Simulation summary

When MoWSi3C5 (#160) (-3% biaxial strain in the (0001) plane) is calculated with DFT-PBEsol, the volume is 10.8 Å³/atom.
We ran DFT-r2SCAN on GeS2 (#43) and found that its volume is 27.8 Å³/atom. In experiments on it, the volume is 24.82 Å³/atom (diffraction).
We ran DFT-r2SCAN on Bi2CaBa4O2 (#123) and found that its volume is 32.7 Å³/atom.
When Hf16CrSc7N16 (#69) (no spin) is calculated with DFT-r2SCAN, the volume is 13.8 Å³/atom.
We ran DFT-r2SCAN on Al2MgO4 spinel (#227) and found that its volume is 9.4 Å³/atom. Experimentally, it has a volume of 9.87 Å³/atom (diffraction).
We ran DFT-r2SCAN on LaK5O4 (#71) and found that its volume is 21.1 Å³/atom.
When TlSbTe2 (#166) (at 4.5 GPa) is calculated with DFT-r2SCAN, the volume is 30.7 Å³/atom. Experiment gives TlSbTe2 (R-3m) at ambient pressure a volume of 32.93 Å³/atom (diffraction).
We ran DFT-PBEsol on AgSr4 (#43) and found that its volume is 46.6 Å³/atom.
We ran r2SCAN+U on VLi2O2F (#12) and found that its volume is 8.7 Å³/atom.
We ran DFT-r2SCAN on LiBeSb (F-43m) and found that its volume is 17.0 Å³/atom. Experimentally, LiBeSb (P63mc) has a volume of 16.78 Å³/atom (diffraction).
When GaAs (P42/mnm) (+3.6% biaxial strain in the (001) plane) is calculated with GFN1-xTB (tight binding), the volume is 26.7 Å³/atom. When unstrained GaAs (F-43m) is measured, the volume is 22.59 Å³/atom (diffraction).
We ran DFT-r2SCAN on Sn3Ga2In3 (#71) and found that its volume is 24.6 Å³/atom.